Computed values

| Compound | Symmetry | Case | Method | κph [W/(m K)] | Isotopically pure lattice thermal conductivity [W/(m K)] | κ_lat (grain size 100 nm) [W/(m K)] | Lattice heat diffusivity [mm²/s] | Heat capacity at constant volume (Cv) [MJ/(m³ K)] | Anharmonic linewidth/frequency (heat-capacity-weighted, %) | experiment |
|---|---|---|---|---|---|---|---|---|---|---|
| half-Heusler LuNiSb | - | at 300 K | r²SCAN | 11 | 11 | 6.8 | 5.7 | 1.97 | 0.78 | thermal conductivity 5.9 W/(m K) (polycrystal, 300 K, less the electrons' part, laser flash) |
| Sr2Cu3O5 | Cmmm | at 600 K | r²SCAN | 3.5 | 3.5 | 2.8 | 1.2 | 3.00 | 5.5 | - |